DFT results

[r2SCAN+U] Mn₂SnF₈ (C2/m, No. 12): theoretical band-gap energy = 2.90 eV
[vdW-DF3-opt1] LaRu₂Ga₂B (P4/mmm, No. 123): theoretical band-gap energy = 0.00 eV
[r2SCAN+rVV10] NaBa2AcTe4 (P2/m): theoretical band-gap energy = 1.42 eV
[r2SCAN+D3(BJ)] Pb₄H₆Cl₁₀Si₄ (P1̄, No. 2), -1.2% uniaxial deformation along [100]: theoretical band-gap energy = 2.46 eV
[r²SCAN] Sr2MnNbO6 (Fm-3m), started as I4/mmm (remark: doubtful: the cell's symmetry or starting geometry may have kept it from a lower structure): theoretical band-gap energy = 0.00 eV
[HSE] UZrS₄ (C2/m, No. 12): theoretical band-gap energy = 1.58 eV
[r²SCAN] Sc₃AgN (I4/mcm, No. 140): theoretical band-gap energy = 0.00 eV
[HSE] Pt (Fm3̄m, No. 225): theoretical band-gap energy = 0.00 eV [measured: band gap 0 eV (a metal, no gap)]
[r²SCAN] Zn₂P₂O₇ (C2/c, No. 15): theoretical band-gap energy = 4.56 eV
[HSE] CsBa₂Br₅ (P2₁/c, No. 14): theoretical band-gap energy = 5.63 eV
[HSE] Ba₂TiSnO₆ (Fm3̄m, No. 225): theoretical band-gap energy = 4.48 eV
[an optimally tuned hybrid with spin-orbit coupling] ordered Mg₀.₂₅Zn₀.₇₅O (R3m, No. 160): theoretical band-gap energy = 3.98 eV [measured: Mg0.25Zn0.75O (alloy, wurtzite, P63mc): band gap 3.8 eV (film, 300 K, optical absorption)]
[HSE] CuMg2Se3 (P63/mcm): theoretical band-gap energy = 0.00 eV
[HSE] C₁₃H₁₈BrNO₂ (P2₁, No. 4): theoretical band-gap energy = 5.20 eV
[LDA (VWN)] cubic perovskite BaMoO₃ (Pm3̄m, No. 221), -1% uniaxial deformation along [001]: theoretical band-gap energy = 0.00 eV
[HSE] Ba₂CaWO₆ (I4/m, No. 87): theoretical band-gap energy = 4.34 eV [measured: band gap 3.6 eV (powder, diffuse reflectance)]
[rev-vdW-DF2] VNbS₂Se₂ (P3̄m1, No. 164): theoretical band-gap energy = 0.00 eV
[MS-B86bl] HfMo₂N₂ (Immm, No. 71): theoretical band-gap energy = 0.00 eV
[evGW0@r2SCAN] KHBr₂ (I4/mcm, No. 140), sheared by +1.5% between the [001] and [100] axes: theoretical band-gap energy = 7.27 eV
[GGA-PBEsol] CrCo₃Ni (Cm, No. 8) (remark: doubtful): theoretical band-gap energy = 0.00 eV
[HSE] Ti₃C₂N (Immm, No. 71): theoretical band-gap energy = 0.00 eV
[HSE] TiSiC2 (P63mc), -4.5% biaxial strain in the (10-10) plane, other dimensions held: theoretical band-gap energy = 1.56 eV
[HSE] EuLuF₅ (C2/c, No. 15): theoretical band-gap energy = 3.61 eV
[HSE] Ga₅P₃Se₂S (Pmm2, No. 25): theoretical band-gap energy = 2.35 eV
[MN12-L] Y₃Ni₄As₄ (Immm, No. 71): theoretical band-gap energy = 0.00 eV
[HSE] CsY(SeO3)Cl2 (P21/c): theoretical band-gap energy = 5.96 eV
[HSE] orthorhombic ZnSiN2 (Pna21): theoretical band-gap energy = 4.91 eV
[HSE] Cs₂Pd₃S₄ (1 1 0) surface (Fmmm, No. 69), 10.8 Å thick (remark: doubtful: the run may have ended in a false, metastable or unconverged electronic or spin state): theoretical band-gap energy = 0.00 eV
[optB86b-vdW] BiNbO₄ (Cmc2₁, No. 36): theoretical band-gap energy = 2.42 eV [measured: BiNbO4 (phase not stated): band gap 2.6 eV]
[r2SCANh] Na₂HfS₃ (C2/c, No. 15): theoretical band-gap energy = 3.12 eV
[HSE12s] ordered In₀.₆₂₅Ga₀.₃₇₅As (C2/m, No. 12): theoretical band-gap energy = 0.00 eV
[HSE] Mg₆MnO₈ (Fm3̄m, No. 225), +1% uniaxial deformation along [001], cell otherwise fixed: theoretical band-gap energy = 4.14 eV